DFT results

MACE-MPA-0+D3(BJ) (machine-learned potential) predicts that a 2D sheet of gamma-indium(II) selenide [R3m, #160] (2 layers) has a cleavage energy of 0.3 J/m2.

r²SCAN, harmonic predicts that ordered Cs0.8Rb0.2Br [R-3m, #166] has a min ω_opt(Γ) (r2SCAN, < 0 if imaginary) of 36 cm⁻¹, a r2SCAN maximum zone-center phonon frequency without the nonanalytic correction of 92 cm⁻¹, a lowest cell-doubling phonon frequency (r2SCAN, negative if imaginary) of 20 cm⁻¹, a frequency of the most unstable phonon mode from r2SCAN (negative, or 0 if all modes are stable) of 0 cm⁻¹, a maximum phonon frequency (r2SCAN) of 112 cm⁻¹ and an average phonon frequency (r2SCAN) of 61 cm⁻¹.

Experiment gives CdCN2 (R-3m) a volume of 13.10 Å³/atom (diffraction). LDA predicts that cadmium carbodiimide [R-3m, #166] has a volume per atom of 13 Å3/atom.

r²SCAN+rVV10 predicts that ordered Cs0.5K0.5I [R-3m, #166] has a net magnetic moment μ of 0.0 Bohr magnetons per atom.

r²SCAN predicts that BaPtIn3 [I4mm, #107] has a volume per atom of 27 Å3/atom.

r²SCAN gives BaGaO(BO3) [P3, #143] a static relative permittivity of 10.

PBEsol gives dipalladium silicide [Fm-3m, #225] a lowest ω_opt(Γ) (< 0 if imaginary) of 192.9 cm⁻¹.

PBE+D4 predicts that BeTe [F-43m] (+1.2% biaxial strain in the (110) plane) has an energy difference ΔE with respect to the unstrained lattice of 2.686 meV atom⁻¹ and a mean in-plane stress σ∥ (positive = tensile) of 1.636 GPa.

r²SCAN predicts that Cu2Al3 [P-3m1, #164] (+2% biaxial strain in the (0001) plane) has a volume per atom of 15 Å3/atom.

PBEsol gives rock-salt ScS [Fm-3m] (+3% biaxial strain in the (111) plane) a lowest ω_opt(Γ) (< 0 if imaginary) of 304.8 cm⁻¹.

r²SCAN gives barium calcium borate fluoride [P-62m, #189] an electronic dielectric permittivity εel (r2SCAN meta-GGA) of 2.82.

In experiments on PbS (Fm-3m) at ambient pressure, the C12 is 29.8 GPa (300 K) and the Poisson's ratio is 0.276 (isotropic average of measured elastic constants). In experiments on PbS (cubic, Fm-3m) at ambient pressure, the shear modulus is 33 GPa (293 K, polycrystal average from single-crystal data), the Young's modulus is 84 GPa (polycrystal, 293 K, isotropic average from single-crystal data) and the C44 is 24.8 GPa. In experiments on PbS (galena, Fm-3m) at ambient pressure, the C11 is 127 GPa (single crystal, 298 K). PET-OMAD-S (machine-learned potential) predicts that galena (lead monosulfide) (at 2 GPa) has a G_Hill of 26.53 GPa, an E_Hill of 69.55 GPa, an elastic constant C11 of 159.0 GPa, an elastic constant C12 of 12.43 GPa, an elastic constant C44 of 11.24 GPa and a VRH Poisson's ratio of 0.311.

AM05+U predicts that ScLa2FeO6 [R-3, #148] (remark: not the ground state) has a net magnetic moment μ of 0.5 Bohr magnetons per atom.

r²SCAN+rVV10 gives PtZnSn [F-43m] an α_sol (flat surface) of 22 % and an intermediate-to-maximum principal plasma frequency ratio of 1.

r²SCAN predicts that TiMnFe [Cmcm, #63] has a mass per unit volume of 6.53 g/cm³, a cohesive energy per atom of 4.32 eV/atom and a density of states at the Fermi energy of 0.577 per eV per atom.

r²SCAN+rVV10 predicts that RaZn2As2 [I4/mmm, #139] has a me* of 0.25 m0.